## Co3O4 [#227]
LDA results
Co spin magnetic moment m_s: 1.85 μB
expt.: ordered moment = 3.02 μB (normal spinel, for Co)

## FeSi-type CoSi
PBEsol results
Co spin magnetic moment m_s: 0.00 μB